NiMnAc2O6 (Fm-3m), transition: Curie by r2SCAN+U fit to orders, Monte Carlo → Curie temperature by the fit to orders 348 K
V2O3F (Imma) by r2SCAN+U+rVV10 fit to orders, Monte Carlo → Curie temperature by the fit to orders 191 K
Fe3O4 (I41/amd), transition: Curie by r2SCAN+U fit to orders, Monte Carlo → Curie temperature by the fit to orders 295 K; vs experimental value: Fe3O4 (Fd-3m): Curie temperature = 858 K
Cr2VMoO8 (Imm2) by r2SCAN+U fit to orders, Monte Carlo → Curie temperature by the fit to orders 158 K
Ni3Fe3O8 (Imm2), transition: Curie by r2SCAN+U fit to orders, Monte Carlo → Curie temperature by the fit to orders 700 K